First-principles data

* Ba2SrO3 (barium strontium oxide) (space group No. 71), (001) facet, top layer Ba, then O, from the bulk band edges: HSE06 hybrid DFT surface electron affinity (EA) 0.0 eV
* ScNb4MoB12 (scandium niobium molybdenum boride) (space group No. 191), spin-orbit: if heavy: r²SCAN with the coupling to phonons Sommerfeld constant from r2SCAN with any spin-orbit coupling correction included 34.85 mJ/(mol K²)
* HfZr2O3 (hafnium zirconium oxide) (space group No. 189): r2SCAN meta-GGA magnetization M 0.0 μ_B/atom
* BiS2 (bismuth disulfide) (space group No. 12): r²SCAN+rVV10 shear modulus G 20.6 GPa, modulus of elasticity 52.4 GPa, Poisson's ratio 0.27, ρ_calc 6.29 g/cm3, B 33.0 GPa, elastic anisotropy (universal index) 2.4 [lab value: bulk modulus = 35.5 GPa (monoclinic high-pressure phase, powder XRD in diamond anvil cell)]